Calculated properties

formula & space group & system & expt. & functional & result \\
\hline
Cs2KLaCl6 & Fm-3m & - & - & DFT-HSE06 & calculated min. direct gap 6.35 eV \\
SrPtXe2F6 & Fm-3m & - & - & DFT-r2SCAN & theoretical density 5.76 g cm⁻³; E_hull (compound itself excluded from the hull) 156 meV per atom; cohesive energy of the solid 3.23 eV/atom \\
Mo4MnSiB2 & I4/mcm & - & - & DFT-r2SCAN & theoretical density 8.37 g cm⁻³; E_hull (compound itself excluded from the hull) -6 meV per atom; cohesive energy of the solid 5.81 eV/atom; N(E_F) 0.53 per eV per atom \\
rhombohedral GeTe & - & at 2 GPa & GeTe (R3m) at ambient pressure: shear modulus 23.4 GPa (ultrasonic pulse-echo time of flight), Young's modulus 50.9 GPa (resonant ultrasound spectroscopy at room temperature) & DFT-PBEsol & G_H 40.12 GPa; aggregate Young's modulus Y (VRH) 96.91 GPa; C11 121.7 GPa; C12 23.06 GPa; C13 35.46 GPa \\